Formula & Space group & System & Theory & Result & expt. \\
\hline
CoRhNbO6 & P42nm & - & HSE06 & calculated min. direct gap 1.00 eV & - \\
alpha-GeSe & Pnma & r2SCAN+rVV10 optimized structure & DD-r2SCANH with spin-orbit coupling & calculated min. direct gap 1.37 eV & smallest direct gap = 1.15 eV (single crystal, room-temperature absorption) \\
CsSr2PuCl8 & Pmmm & - & HSE06 & calculated min. direct gap 3.52 eV & - \\
K2Al2H2O3 & C2/m & - & HSE06 & calculated min. direct gap 6.38 eV; bandgap calculated with spin–orbit coupling (SOC) 6.21 eV & - \\
Ca4PbPo5 & I4/mmm & - & HSE06 & calculated min. direct gap 1.30 eV; bandgap calculated with spin–orbit coupling (SOC) 0.25 eV; calculated lowest direct energy gap with spin–orbit effects 0.38 eV & - \\
AgVO2(IO3)2 & Pccn & - & r2SCAN0 & calculated min. direct gap 4.00 eV & - \\
Hf(CN2)2 & Pbcn & - & r2SCANh & calculated min. direct gap 3.80 eV; bandgap calculated with spin–orbit coupling (SOC) 3.80 eV; D_calc 3.81 g/cm³; energy relative to competing phases 29 meV/atom & - \\
Na2Pt(OH)6 & P-3 & - & r2SCAN+rVV10 & calculated min. direct gap 3.06 eV; bandgap calculated with spin–orbit coupling (SOC) 3.01 eV & - \\
FeCrO2F2 & Pmm2 & - & r2SCAN+U+rVV10 & calculated min. direct gap 2.00 eV & - \\
ZnGa5HfN7 & P1 & - & r²SCAN & calculated min. direct gap 2.41 eV & - \\
RbCeTeCl2 & Cmcm & - & HSE06 & calculated min. direct gap 1.93 eV & - \\
GeO2N & Pm & - & HSE06 & calculated min. direct gap 5.47 eV; bandgap calculated with spin–orbit coupling (SOC) 5.47 eV & - \\
Na2Al2SnO6 & P-31m & - & HSE06 & calculated min. direct gap 5.82 eV; bandgap calculated with spin–orbit coupling (SOC) 5.66 eV; calculated lowest direct energy gap with spin–orbit effects 5.80 eV & - \\
BeI2 & Ibam & - & HSE06+D3 & calculated min. direct gap 4.76 eV; D_calc 4.55 g/cm³; energy relative to competing phases 16 meV/atom & density = 4.325 g/cm³ (orthorhombic, 298 K) \\
GdMgB5O10 & P21/c & - & HSE06 & calculated min. direct gap 7.79 eV & - \\
Ca5In2Sb6 & Pbam & - & HSE06 & calculated min. direct gap 0.65 eV; bandgap calculated with spin–orbit coupling (SOC) 0.57 eV & optical gap = 0.64 eV (Ca5Ga2As6 type, optical absorption), band gap = 0.64 eV (orthorhombic) \\
NpP2BrO8 & P-1 & - & r²SCAN & calculated min. direct gap 0.72 eV; bandgap calculated with spin–orbit coupling (SOC) 0.61 eV & - \\
CaV2O6 & Pbcn & - & HSE06 & calculated min. direct gap 3.88 eV & - \\
K3PbPu3Se8 & R-3m & - & HSE06 & calculated min. direct gap 0.20 eV & - \\
Ba4AmIr3O12 & C2/m & - & HSE06 & calculated min. direct gap 0.35 eV & - \\
Cu(OH)F & P21/c & - & HSE06 & calculated min. direct gap 4.29 eV & - \\
ZnBeCr4S8 & F-43m & - & HSE06 & calculated min. direct gap 2.41 eV & - \\
Ca3PbI8 & R-3m & - & r2SCAN+rVV10 & calculated min. direct gap 3.71 eV; bandgap calculated with spin–orbit coupling (SOC) 2.82 eV & - \\
FrMnF3 & Pm-3m & - & r2SCAN+U & calculated min. direct gap 4.93 eV; bandgap calculated with spin–orbit coupling (SOC) 4.88 eV & - \\